Mn2CoZn [F-43m]; DFT-PBEsol (remark: doubtful); atomic volume: 11 Å³/atom
BaLaFe4As4 [P4/mmm, #123]; DFT (r2SCAN); atomic volume: 20 Å³/atom
GeBN2Cl [P1]; r2SCAN+rVV10; atomic volume: 17 Å³/atom
B2 NiAl; DFT (r2SCAN); atomic volume: 12 Å³/atom; vs observed: volume = 11.96 Å³/atom (diffraction)
HfTi4Fe5 [P4/mmm, #123]; DFT (r2SCAN); atomic volume: 13 Å³/atom
Rh3NiAl6 [Amm2]; DFT-PBEsol; atomic volume: 13 Å³/atom
IrGe [P63/mmc, #194]; PET-OMAD-S (machine-learned potential); atomic volume: 16 Å³/atom; vs observed: IrGe (Pnma): volume = 15.37 Å³/atom (diffraction)
Rh3Te2 [Cmcm, #63]; vdW-DF3-opt2; atomic volume: 18 Å³/atom; vs observed: volume = 17.70 Å³/atom (diffraction)
Sr2CuRuO6 [I4/m, #87]; DFT (r2SCAN); atomic volume: 12 Å³/atom
SnSiO4 [Cc, #9]; rigid-ion Morse (force field) (remark: doubtful: it relaxed to a cell whose proportions differ from the given one's by over 8%); atomic volume: 16 Å³/atom
Al2Te3 [I41md]; PET-OMat-S (machine-learned potential); atomic volume: 37 Å³/atom
ZnGa2Se4 [R3m, #160]; rev-vdW-DF2; atomic volume: 24 Å³/atom